{"formula": "fcc Pt", "case": "pressure: 6 GPa", "xc": "PW91", "density of electronic states g(E) within roughly 0.2 eV on either side of the Fermi level [states/eV per atom]": 1.757, "avg. Fermi velocity v_F [10⁵ m/s]": 4.387, "Drude ħω_p (rms average over x, y and z) [eV]": 9.004, "mean ρ_0 × λ over crystal directions [10⁻¹⁶ Ω m²]": 3.444, "measured": "Pt (Fm-3m) at ambient pressure: plasma energy 5.15 eV (Drude fit by eye to infrared optical constants)"}
{"formula": "CsCl-type MgAg", "xc": "BLYP", "density of electronic states g(E) within roughly 0.4 eV on either side of the Fermi level [states/eV per atom]": 0.293}
{"formula": "monteponite (CdO)", "case": "pressure: 2 GPa", "xc": "PBEsol", "incompressibility [GPa]": 156, "measured": "CdO (Fm-3m) at ambient pressure: bulk modulus 140 GPa"}
{"formula": "ZrAl", "sg": "P4/mmm", "xc": "LAK", "remark": "doubtful: it includes the strain energy of another functional's geometry", "mixing energy relative to Zr and Al in the Fm-3m structure [meV atom⁻¹]": -534.3}